Simulation summary

| Compound | Symmetry | Case | Functional | Remark | Result | observed |
|---|---|---|---|---|---|---|
| CaRh₃Ga₂ | #191 | - | HISS+SOC | - | wavenumber of the lowest-lying optical phonon at the Brillouin zone centre (negative if imaginary) 43.53 cm-1 | - |
| Zr₃PtO | #63 | - | r²SCAN | - | absorption cross section per unit volume of a small sphere in water from 400 to 700 nm 15 μm²/μm³; absorption cross section per unit volume of a small sphere in water from 700 to 1350 nm 4.6 μm²/μm³ | - |
| melt-quenched amorphous (La₂O₃)₀.₄₇₁(SrO)₀.₅₂₉ | - | - | r2SCAN+rVV10 | a learned potential made the glass | mass density ρm 5.47 g/cm3 | - |
| lanthanum aluminate | #74 | - | HSE | - | V/N 10.8 Å^3/atom | LaAlO3 (Pm-3m): volume 11.08 Å³/atom (diffraction) |
| K₂AgSb | #63 | Ni(Ag), at the chemical potential limit most favorable to the defect | r2SCAN+rVV10 with HSE06 band edges | - | formation energy for EF in the middle of the band gap 0.86 eV | - |
| TlPbPuBr6 | P-31c | - | r2SCAN+rVV10 shifted to the HSE06 gap | - | direct optical absorption onset E_onset at 1 μm⁻¹ 4.56 eV; theoretical absorption threshold measured from the band-gap energy 1.40 eV; direct optical absorption onset E_onset at 10 μm⁻¹ 5.51 eV; direct optical absorption coefficient α at λ = 589 nm 0.00 per μm; ideal solar cell efficiency for a 0.5 μm thick absorber with direct absorption only 0.2 % | - |
| LiMg₂Sc₂AsS₄ | #12 | - | r2SCAN+rVV10 | - | ΔEf -1.75 eV per atom | - |
| Sr₆MgAg | #139 | - | r²SCAN | - | bulk modulus B0 16 GPa | - |
| CaF2 | Fm-3m | - | r²SCAN | - | ΔE_hull 0.0 meV atom⁻¹; cohesive energy (E_coh) 5.53 eV per atom; crystallographic density Dx 3.22 g/cm3 | cohesive energy 5.36 eV per atom (heats of formation), density 3.18 g/cm³ (CaF2 type) |
| RbNa7Co2O6 | C2/m | (001) surface, ending in half a plane of Rb over NaO, from the bulk band edges | r2SCAN+U | - | E_vac − E_CBM 0.48 eV | - |
| SnN₂ | #205 | - | r²SCAN | - | shear modulus G 158 GPa; modulus of elasticity in tension 379 GPa; Poisson's ratio σ 0.20; crystallographic density Dx 7.40 g/cm3; bulk modulus of elasticity 211 GPa; AU 0.01 | bulk modulus 219 GPa |
| La₄PdAl₁₂ | #229 | - | r²SCAN | - | Re εr at 633 nm wavelength -1.6; ε″(633 nm) 28 | - |
| LaRuSi | #129 | neutral Va(Si), at the Si-rich extreme | r²SCAN | - | defect formation enthalpy ΔHf 4.06 eV | - |
| SrNiIn4 | Cmcm | (112) surface, ending in In over Ni | r²SCAN | - | Δz of surface In (positive away from the slab center) 0.00 angstrom | - |
| SrPd₄B | #191 | - | r²SCAN | - | theoretical band gap 0.00 eV | - |
| YSb(100)/Y₆WO₁₂(01-12) interface | - | - | r2SCAN+rVV10 | - | shortest nearest-neighbor distance across the interface 2.07 angstrom; interface dipole potential step ΔV 0.71 eV | - |
| C₆H₈Cl₄N₄Pt | #15 | - | r2SCAN+rVV10 | - | VB1–VB2 splitting 0.00 eV | - |
| LaAgSe₂ | #19 | - | r2SCAN+rVV10 | - | bulk modulus B0 50 GPa | - |
| YSn₃/CdTe(110) Schottky contact | - | - | r2SCAN with HSE06 band edges | this method failed its lab check | n-type Schottky barrier 0.22 eV; p-type Schottky barrier 1.02 eV | - |
| V2Ru | P-3m1 | - | HSE | - | average DOS within approximately ±0.2 eV of the Fermi level 0.302 states/eV per atom; Hill-averaged shear modulus GH 128.9 GPa; modulus of elasticity (Hill average) 333.9 GPa; elastic constant C11 432.4 GPa; elastic constant C12 178.1 GPa; elastic constant C13 204.4 GPa | - |
| Sr₂LaTaN₄ | #31 | - | HSE | - | high-frequency dielectric constant ε∞ 4.97; index of refraction 2.23; birefringence Δn 0.114; normal-incidence reflectivity from ε∞ 0.145; αe 21.2 Å³ per formula unit | - |
| GaAl3As4 | P-43m | holes | r2SCAN + SOC | - | maximum power factor divided by relaxation time at room temperature 9.9 ×10¹⁰ W/(m K² s); maximum power factor divided by relaxation time at 600 K 36 ×10¹⁰ W/(m K² s); maximum power factor divided by relaxation time at 900 K 72 ×10¹⁰ W/(m K² s) | - |
| Sc₂InS | #160 | - | N12 | - | ΔEf -1.10 eV per atom | - |
| YMnCrO₆ | #163 | - | r2SCAN+U | - | magnetic Curie temperature 144 K; magnetic ordering temperature in the mean-field approximation 219 K; Curie-Weiss temperature θCW 121 K; bandwidth of the spin-wave dispersion 143 meV; spin-wave stiffness constant D 109 meV Å²; exchange stiffness 1.7 pJ/m | - |
| ordered Mg₀.₄Hg₀.₆O | #139 | - | MACE-MPA-0 (machine-learned potential) | without LO-TO splitting | highest Γ-point phonon frequency 466 cm-1 | - |
| B2 TaMo | - | - | r²SCAN | - | unscreened free-carrier plasma energy ħω_p 8.05 eV; lowest volume plasmon energy Ep 11.45 eV; plasmonic quality factor −ε1/ε2 at 633 nm 0.17; fraction of incident sunlight absorbed by an opaque specimen 34 %; daylight transmission at 10 nm thickness 27 %; mean interband ε″ (800–2500 nm) 29 | - |
| La4GeP2 | Cmcm | - | r2SCAN+rVV10 | - | electron occupation of the 5d subshell per lanthanum atom 2.0; electron occupation of the 4f subshell per lanthanum atom 0.1; occupied La 4f band center relative to the Fermi level -1.80 eV; electron occupation of the 4s subshell per germanium atom 1.4; occupied Ge 4s band center relative to the Fermi level -7.58 eV; electron occupation of the 4p subshell per germanium atom 3.1 | - |
| Ti₃SnO₈ | #71 | - | r2SCAN+rVV10 | - | ΔEf -2.99 eV per atom | - |
| B11 TiAg (001) surface | #129 | top layer Ag, then Ti | r²SCAN | - | E_surf 0.96 J/m² | - |
| Pt₈Cu₃B₂ | #12 | - | r²SCAN | - | imaginary dielectric function ε2 (interband only) at 3 eV 15; imaginary dielectric function ε2 (interband only) at 5 eV 7.0 | - |
| La₃NdNi₂Ti₂O₁₂ | #2 | - | r²SCAN | - | V/N 12.1 Å^3/atom | - |
| Zn₃Te₂Se | #9 | Hᵢ | DD-RSH-CAM | - | trap level Et − Ev (−/+) 1.35 eV; trap depth Ec − Et (−/+) 1.38 eV | - |